DFT results

Calculations on a Hg dopant on an Au site in tetragonal AuAg3 (I4/mmm) (site fraction 1/8) with r²SCAN yield a cell length a of 4.110 Å, a unit-cell edge length c of 8.265 Å, an avg. dopant–NN distance (12 neighbors) of 2.935 Å and a volume change per atom of 0.649 %. With r²SCAN, we obtain for BaAg2SnS4 (I222) a cell length a of 6.859 Å, a length of lattice vector b of 7.230 Å, a unit-cell edge length c of 8.196 Å, a ρ_calc of 4.902 g/cm^3 and a mean nearest-neighbor separation of 2.537 Å. Experimentally, it has a = 6.885, b = 7.122, c = 8.136 Å (single crystal, single-crystal X-ray diffraction, on the paper's own axes) and a density of 4.99 g/cm³ (orthorhombic, single crystal, X-ray density). With r²SCAN, we obtain for monoclinic Li2CaBr4 (C2/m) a cell length a of 13.71 Å, a length of lattice vector b of 4.291 Å, a unit-cell edge length c of 7.060 Å, a ρ_calc of 3.083 g/cm^3, a mean nearest-neighbor separation of 2.563 Å and a conventional unit-cell parameter β of 104.3 degrees. With r²SCAN, we obtain for WP2 (C2/m) (-1.5% uniaxial strain along [100]) a cell length a of 8.355 Å, a length of lattice vector b of 3.194 Å, a unit-cell edge length c of 7.485 Å, a ρ_calc of 9.336 g/cm^3, a mean nearest-neighbor separation of 2.375 Å and a d_min(P–first shell) of 2.173 Å. Measurements on WP2 (alpha, monoclinic OsGe2-type, C2/m) find a = 8.49, b = 3.162, c = 7.456 Å (single crystal, single-crystal X-ray diffraction, on the paper's own axes). Measurements on unstrained WP2 (α, C2/m) find a density of 9.3 g/cm³. Calculations on β-TiBr3 (at 1 GPa) with r2SCAN+D3(BJ) yield a cell length a of 6.451 Å, a unit-cell edge length c of 5.860 Å, a ρ_calc of 4.522 g/cm^3, a mean nearest-neighbor separation of 2.548 Å, a d_min(Br–first shell) of 2.548 Å and a longest Br bond length in the first coordination shell of 2.548 Å. Experiment gives TiBr3 (P63/mcm) at ambient pressure a = 6.595, c = 6.095 Å (powder). Experiment gives TiBr3 (phase not stated) at ambient pressure a density of 4.24 g/cm³ (293 K, pycnometry). With r²SCAN, we obtain for monoclinic Y5ScSb6 (C2/m) (+1.5% (001) biaxial strain) a cell length a of 7.658 Å, a length of lattice vector b of 13.26 Å, a unit-cell edge length c of 7.472 Å, a ρ_calc of 5.683 g/cm^3, a mean nearest-neighbor separation of 3.059 Å and a d_min(Sc–first shell) of 3.027 Å. Calculations on monoclinic Na2In2SiS6 (Cc) with PBE0 yield a cell length a of 12.037 Å, a length of lattice vector b of 7.954 Å, a unit-cell edge length c of 12.345 Å and a β angle of 108.12 degrees. Calculations on orthorhombic SnO (Pmn21) with r2SCAN+D3(BJ) yield a cell length a of 3.307 Å, a length of lattice vector b of 5.747 Å, a unit-cell edge length c of 4.037 Å, a ρ_calc of 5.832 g/cm^3, a mean nearest-neighbor separation of 2.122 Å and a d_min(O–first shell) of 2.122 Å. When SnO (P4/nmm) is measured, the density is 6.45 g/cm³ (given as specific gravity). With r²SCAN, we obtain for monoclinic SnNb2O6 (C2/c) a cell length a of 17.18 Å, a length of lattice vector b of 4.890 Å, a unit-cell edge length c of 5.585 Å, a ρ_calc of 5.673 g/cm^3, a mean nearest-neighbor separation of 1.911 Å and a conventional unit-cell parameter β of 91.41 degrees. Experiment gives SnNb2O6 (C2/c) a = 17.12 Å (film, 20 nm, X-ray diffraction, on the paper's own axes). Calculations on monoclinic Ru2CuAl6 (C2/m) with r²SCAN yield a cell length a of 8.948 Å, a length of lattice vector b of 3.135 Å, a unit-cell edge length c of 9.435 Å, a ρ_calc of 5.725 g/cm^3, a mean nearest-neighbor separation of 2.574 Å and a conventional unit-cell parameter β of 110.4 degrees. Calculations on orthorhombic SnSe (Fmm2) (at 2 GPa) with rVV10 yield a cell length a of 6.023 Å, a length of lattice vector b of 12.48 Å, a unit-cell edge length c of 6.023 Å, a ρ_calc of 5.802 g/cm^3, a mean nearest-neighbor separation of 2.774 Å and a d_min(Se–first shell) of 2.774 Å. When SnSe (orthorhombic distorted rock salt, Pnma) at ambient pressure is measured, the density is 6.18 g/cm³ (300 K). With rVV10, we obtain for cubic BaF2 a cell length a of 6.211 Å. When it is measured, a = 6.19 Å. Calculations on orthorhombic MoRuRhCo (Pmm2) with PBEsol yield a cell length a of 3.715 Å, a length of lattice vector b of 3.736 Å, a unit-cell edge length c of 7.477 Å, a ρ_calc of 11.49 g/cm^3, a mean nearest-neighbor separation of 2.605 Å and an average distance between Ru and its 12 nearest neighbours of 2.656 Å. With PBEsol, we obtain for a (0001) film of NiSe (with a thickness of about 8 Å) a cell length a of 8.776 Å, a mean nearest-neighbor separation of 2.240 Å and a z_max − z_min of the atomic positions of 5.744 Å. Calculations on tetragonal Ga2GeSe (I-42d) (at 4 GPa) with HSE06 yield a cell length a of 5.636 Å, a unit-cell edge length c of 11.40 Å, a ρ_calc of 5.340 g/cm^3 and a mean nearest-neighbor separation of 2.420 Å. Calculations on rhombohedral Sb2Se2Te (R-3m) (uniaxial [0001] strain of +2%) with HSE06+D3 yield a cell length a of 4.080 Å, a unit-cell edge length c of 30.29 Å, a ρ_calc of 6.036 g/cm^3, a mean nearest-neighbor separation of 2.856 Å, a d_min(Te–first shell) of 3.129 Å and a longest Te bond length in the first coordination shell of 3.129 Å. Experiment gives unstrained Sb2Se2Te (hexagonal, R-3m) a = 4.12, c = 29.5 Å (single crystal, approximate, end of single-phase solid solution range). With r2SCAN+D3(BJ), we obtain for triclinic C15H30InN3O3S3 (P-1) a cell length a of 9.510 Å, a length of lattice vector b of 9.587 Å, a unit-cell edge length c of 13.43 Å, a ρ_calc of 1.577 g/cm^3, a mean nearest-neighbor separation of 1.180 Å and a d_min(O–first shell) of 1.265 Å. Experimentally, C15H30InN3O3S3 (P-1) has a = 9.588, b = 9.74, c = 13.79 Å (single crystal, 203 K, single-crystal X-ray diffraction, on the paper's own axes). Calculations on PuCoAl (P-62m) with PBEsol (remark: doubtful) yield a cell length a of 6.589 Å and a unit-cell edge length c of 3.945 Å. With PBE0, we obtain for α-Mg3Sb2 a cell length a of 4.567 Å and a unit-cell edge length c of 7.214 Å. Experiment gives it a = 4.582, c = 7.244 Å (hexagonal). Calculations on Cd substituting for In in ScZn3InO6 (R3m) (1 in 4) with r²SCAN yield a cell length a of 3.360 Å, a unit-cell edge length c of 41.97 Å, an avg. dopant–NN distance (6 neighbors) of 2.277 Å and a volume change per atom of 0.374 %. Calculations on tetragonal WZnAl2 (I-4m2) (+1% (001) biaxial strain) with r²SCAN yield a cell length a of 3.740 Å, a unit-cell edge length c of 8.416 Å, a ρ_calc of 8.553 g/cm^3, a mean nearest-neighbor separation of 2.645 Å, a d_min(W–first shell) of 2.645 Å and a longest W bond length in the first coordination shell of 2.815 Å. With HSE06, we obtain for w-BAs a cell length a of 3.358 Å, a unit-cell edge length c of 5.557 Å, a ρ_calc of 5.247 g/cm^3, a mean nearest-neighbor separation of 2.061 Å and an average distance between As and its 4 nearest neighbours of 2.066 Å. In experiments on BAs (F-43m), the density is 5.22 g/cm³. With r2SCAN0, we obtain for tetragonal Fe2Ge3 (P-4c2) a cell length a of 5.759 Å and a unit-cell edge length c of 9.140 Å. Measurements on it find a = 5.585, c = 8.94 Å. With PBEsol, we obtain for orthorhombic CaCl2 (Pnnm) a cell length a of 6.175 Å, a length of lattice vector b of 6.423 Å and a unit-cell edge length c of 4.124 Å. Experiment gives it a = 6.261, b = 6.429, c = 4.167 Å (298 K, X-ray powder diffraction, on the paper's own axes).